Computed values

When distrontium zinc disilicate [P-421m] is calculated with an estimate of Ce³⁺'s light (r2SCAN+U ΔSCF and a learned potential's force constants), the estimated Stokes shift of the Ce³⁺ emission is 0.19 eV and the predicted full width at half maximum of each of the two Ce³⁺ emission sub-bands at room temperature is 178 meV.
When N8Si5Sr2 [Cc] is calculated with an estimate of Ce³⁺'s light (PBEsol ΔSCF and a learned potential's force constants), the estimated Stokes shift of the Ce³⁺ emission is 0.34 eV and the predicted full width at half maximum of each of the two Ce³⁺ emission sub-bands at room temperature is 238 meV.
When CaLaAlSiN4 [I-4] is calculated with an estimate of Ce³⁺'s light (PBEsol ΔSCF and a learned potential's force constants), the estimated Stokes shift of the Ce³⁺ emission is 0.18 eV and the predicted full width at half maximum of each of the two Ce³⁺ emission sub-bands at room temperature is 172 meV.
We ran an estimate of Ce³⁺'s light (PBEsol ΔSCF and a learned potential's force constants) on K2GdBr5 [Pnma] and found that its estimated Stokes shift of the Ce³⁺ emission is 0.12 eV and its predicted full width at half maximum of each of the two Ce³⁺ emission sub-bands at room temperature is 131 meV.